Crystal, Space group, System, Method, Remark, Maximum zone-center phonon frequency (no LO-TO splitting) [1/cm], lab value
wurtzite aluminum arsenide, P6_3mc, pressure: 3 GPa, r²SCAN, without LO-TO splitting, 382, "AlAs (zinc blende, F-43m) at ambient pressure: highest zone-centre phonon = 363 cm⁻¹ (Raman)"
CaPdSi2Ge, I4mm, -, PBEsol, without LO-TO splitting, 327, -